DFT results

(NH₄)₃KCu₂Cl₈·4H₂O in P4̄ was studied in HSE06, where its calculated minimum vertical gap between the valence and conduction bands equals 3.89 eV.

Within HSE06, AgGa2Te3I in P1 is found to have a calculated minimum vertical gap between the valence and conduction bands of 2.07 eV.

V3O5F in P2/m was studied in HSE06, where its calculated minimum vertical gap between the valence and conduction bands equals 1.59 eV.

Within HSE06, C₂₀H₂₈Cu₃N₄O₁₆ in P1̄ is found to have a calculated minimum vertical gap between the valence and conduction bands of 4.02 eV.

Ag₂TeSe₂S in Cmc2₁ was studied in HSE06, where its calculated minimum vertical gap between the valence and conduction bands equals 2.06 eV, its calculated fundamental gap including spin–orbit effects equals 1.87 eV and its calculated smallest direct gap including spin–orbit coupling (SOC) equals 1.95 eV.

Na₅SiP₃ in P2₁/c was studied in HSE06, where its calculated minimum vertical gap between the valence and conduction bands equals 2.10 eV, its crystallographic density Dx equals 2.08 g cm⁻³ and its formation energy with respect to competing phases equals -43 meV/atom.

Cs3Nd2TbTe6 in C2/m was studied in HSE06 (remark: 4f levels left out), where its calculated minimum vertical gap between the valence and conduction bands equals 2.44 eV, its calculated fundamental gap including spin–orbit effects equals 1.59 eV and its calculated smallest direct gap including spin–orbit coupling (SOC) equals 2.32 eV.

NbTaMgBa₃O₉ in P3m1 was studied in HSE06, where its calculated minimum vertical gap between the valence and conduction bands equals 4.73 eV, its calculated fundamental gap including spin–orbit effects equals 4.49 eV and its calculated smallest direct gap including spin–orbit coupling (SOC) equals 4.65 eV.

Ti₂Al₂GeO₉ in R3̄c was studied in r2SCAN, where its calculated minimum vertical gap between the valence and conduction bands equals 3.57 eV.

Within HSE06, Al₄SrS₇ in Pmn2₁ is found to have a calculated minimum vertical gap between the valence and conduction bands of 4.44 eV and a calculated fundamental gap including spin–orbit effects of 4.41 eV.

Within HSE06, LaBi5O9 in Cm is found to have a calculated minimum vertical gap between the valence and conduction bands of 2.28 eV, a calculated fundamental gap including spin–orbit effects of 2.22 eV and a calculated smallest direct gap including spin–orbit coupling (SOC) of 2.22 eV.

PuCeSrN₃ in P2₁/m was studied in HSE06, where its calculated minimum vertical gap between the valence and conduction bands equals 0.94 eV.

Within HSE06, C₂₅H₂₀Cl₄O₈S₄Si in I4̄ is found to have a calculated minimum vertical gap between the valence and conduction bands of 4.11 eV and a calculated fundamental gap including spin–orbit effects of 4.03 eV.

gallium(II) sulfide in C2/m was studied in HSE06, where its calculated minimum vertical gap between the valence and conduction bands equals 2.77 eV and its calculated fundamental gap including spin–orbit effects equals 2.73 eV. In the lab, GaS (P63/mmc) shows a smallest direct gap of 3.05 eV. In the lab, GaS (phase not stated) shows a band gap of 2.5 eV (indirect, bulk).

Within r2SCAN+rVV10, PuAcRb₂S₄ in P2/m is found to have a calculated minimum vertical gap between the valence and conduction bands of 0.82 eV and a calculated fundamental gap including spin–orbit effects of 0.60 eV.

MgScGaS4 in Imma was studied in HSE06, where its calculated minimum vertical gap between the valence and conduction bands equals 1.40 eV and its calculated fundamental gap including spin–orbit effects equals 1.38 eV.

Within HSE06, Au₆K₄S₅ in P6̄2c is found to have a calculated minimum vertical gap between the valence and conduction bands of 2.29 eV, a calculated fundamental gap including spin–orbit effects of 2.17 eV and a calculated smallest direct gap including spin–orbit coupling (SOC) of 2.17 eV.

Cu₂Gd₂O₂SeS in P4mm was studied in HSE06, where its calculated minimum vertical gap between the valence and conduction bands equals 2.53 eV.

AuGdOSe in Cmme was studied in r2SCAN, where its calculated minimum vertical gap between the valence and conduction bands equals 0.99 eV and its calculated fundamental gap including spin–orbit effects equals 0.78 eV.

CrRbF₅ in Pmc2₁ was studied in HSE06, where its calculated minimum vertical gap between the valence and conduction bands equals 3.39 eV.

Cs2MgSnS4 in I-4 was studied in HSE06, where its calculated minimum vertical gap between the valence and conduction bands equals 3.64 eV, its calculated fundamental gap including spin–orbit effects equals 3.63 eV and its calculated smallest direct gap including spin–orbit coupling (SOC) equals 3.63 eV.

Within HSE06, C₅H₄Cl₂Cu₃N₃ in P2₁/m is found to have a calculated minimum vertical gap between the valence and conduction bands of 2.12 eV and a calculated fundamental gap including spin–orbit effects of 2.11 eV.

MoMn₂O₆ in P1̄ was studied in HSE06, where its calculated minimum vertical gap between the valence and conduction bands equals 3.18 eV and its crystallographic density Dx equals 4.97 g cm⁻³.

Within HSE06, zirconium selenite in P2₁/c is found to have a calculated minimum vertical gap between the valence and conduction bands of 5.33 eV and a calculated fundamental gap including spin–orbit effects of 5.31 eV.